First-principles data

When L11 NiCu is calculated with r2SCAN+DMFT at 600 K with a fixed double counting, paramagnetic, the paramagnet's gap by DMFT is 0.0 eV, the largest instantaneous local moment along one axis by DMFT is 0.97 μB and the paramagnet's largest lasting local moment along one axis by DMFT is 0.17 μB. When GaV2Cl6 (C2/m, #12) is calculated with r2SCAN+U+rVV10, the electron effective mass is 4.90 m_e. When Rb3CrTe4 (I-43m, #217) (ε_biax = -1% in the (001) plane) is calculated with PBEsol, the density of states within about 0.2 eV of the Fermi level is 0.516 states/eV per atom, the spin polarisation near the Fermi level is 99.80 %, the largest spin moment on one atom is 1.409 μB, the energy relative to the unstrained cell is 0.717 meV/atom and the mean in-plane stress, positive in tension is -0.298 GPa. We ran r2SCAN on NaBeAs (P6_3/mmc, #194) (600 K) and found that its median speed (heat carriers along the worst direction) is 2.1 km/s and its median lifetime (heat carriers along the worst direction) is 4.2 ps. When Na2ZnRh2O6 (C2/m, #12) is calculated with r2SCAN, the magnetic moment is 0.18 μB/atom. We ran HSE06 on CsMg4Mn6O15 (Im-3m, #229) and found that its calculated gap of one spin is 5.31 eV. When YBi3Ti3O12 (Pc, #7) is calculated with r2SCAN, the energy above hull is 0.0 meV/atom, the cohesive energy is 5.76 eV/atom, the density is 7.21 g/cm³ and the formation energy with spin-orbit coupling is -2.577 eV/atom. When La3S5 (P63/mcm) is calculated with r2SCAN, the interband ε2 (0.5 eV) is 0.00, the interband ε2 (0.75 eV) is 0.00, the interband ε2 (1 eV) is 0.01, the interband ε2 (1.25 eV) is 0.10, the interband ε2 (1.5 eV) is 0.15 and the interband ε2 (2 eV) is 0.27. We ran r2SCAN on SrAu5 (P6/mmm, #191) and found that its electrons per atom (filled shells, Au 5d) is 9.8 and its band centre from the Fermi level (filled shells, Au 5d) is -4.66 eV. When the (100) face of Cs3MnF7 (P4/mbm, #127) (Cs-terminated, with F beneath, from the bulk band edges) is calculated with HSE06, the surface ionization energy is 7.08 eV. When VTe (Cmcm, #63) is calculated with PBEsol, the volume is 20.7 Å³/atom. In experiments on VTe (P63/mmc), the volume is 20.61 Å³/atom (diffraction). When CoPd5P (P4/mmm) is calculated with r2SCAN, the colour CIELAB (L*) is 81, the colour CIELAB (a*) is -1, the colour CIELAB (b*) is 0.00 and the colour CIELAB (C*) is 1. We ran r2SCAN+rVV10 on Ba5La3S8 (R-3m, #166) and found that its shear modulus is 33.4 GPa, its Young's modulus is 84.6 GPa, its Poisson ratio is 0.27, its density is 4.83 g/cm³, its hydrostatic bulk modulus is 60.3 GPa and its universal anisotropy index is 1.4. We ran LDA on ordered In0.8Al0.2Bi (I-4, #82) and found that its calculated band gap is 0.00 eV. We ran r2SCAN on ZrNb4Mo5 (P4/mmm, #123) and found that its elastic constant (C11) is 346 GPa, its elastic constant (C12) is 143 GPa, its elastic constant (C13) is 133 GPa, its elastic constant (C33) is 336 GPa, its elastic constant (C44) is 41.7 GPa and its elastic constant (C66) is 41.0 GPa. We ran r2SCAN on CuSc2SbO6 (R3, #146) and found that its elastic constant (C11) is 262 GPa, its elastic constant (C12) is 155 GPa, its elastic constant (C13) is 84.2 GPa, its elastic constant (C33) is 175 GPa, its elastic constant (C44) is 48.0 GPa and its elastic constant (C14) is -3.4 GPa. We ran r2SCAN on Ta4Nb3Mn (P4/mmm, #123) and found that its states at the Fermi level per eV per atom of its element (Ta 5d) is 0.82, its states at the Fermi level per eV per atom of its element (Nb 4d) is 1.06 and its states at the Fermi level per eV per atom of its element (Mn 3d) is 0.62. When NaPaCl5 (C2/c, #15) is calculated with HSE06, the calculated band gap is 3.32 eV. We ran MACE-MPA-0 (machine-learned potential) on CsRbNiC2 (P-6m2, #187) and found that its shear modulus (Hill average) is 13.64 GPa, its Young's modulus (Hill average) is 35.20 GPa and its Poisson's ratio (Hill average) is 0.290. When CsZn4BiAs2 (P4/mmm, #123) (uniaxial strain ε = +1% along [001]) is calculated with r2SCAN, the lowest optical phonon at the zone centre (negative if imaginary) is -41.18 cm⁻¹. We ran r2SCAN on HfAl4C4 (P-3m1, #164) and found that its bulk modulus is 188 GPa. When cubic antiperovskite Ca3BiN (600 K) is calculated with r2SCAN, the cubic forces at classical thermal displacements percent of harmonic is 19, the four phonon percent of heat carrying phonons scattering is 14 and the tunnelling percent of conductivity is 11. We ran HSE06+SOC on valence-band holes in LiNbO2 (P6_3/mmc, #194) and found that its Seebeck coefficient at 300 K (doping 1e+18 per cm³) is 457 μV/K, its Seebeck coefficient at 300 K (doping 1e+19 per cm³) is 264 μV/K, its Seebeck coefficient at 300 K (doping 1e+20 per cm³) is 102 μV/K and its Seebeck coefficient at 300 K (doping 1e+21 per cm³) is 27 μV/K. We ran r2SCAN+rVV10 on AlHf4N3 (P6_3/mmc, #194) and found that its density is 12.02 g/cm³, its energy above competing phases is 22 meV/atom, its cohesive energy is 7.22 eV/atom and its states at Fermi level is 0.23 per eV per atom.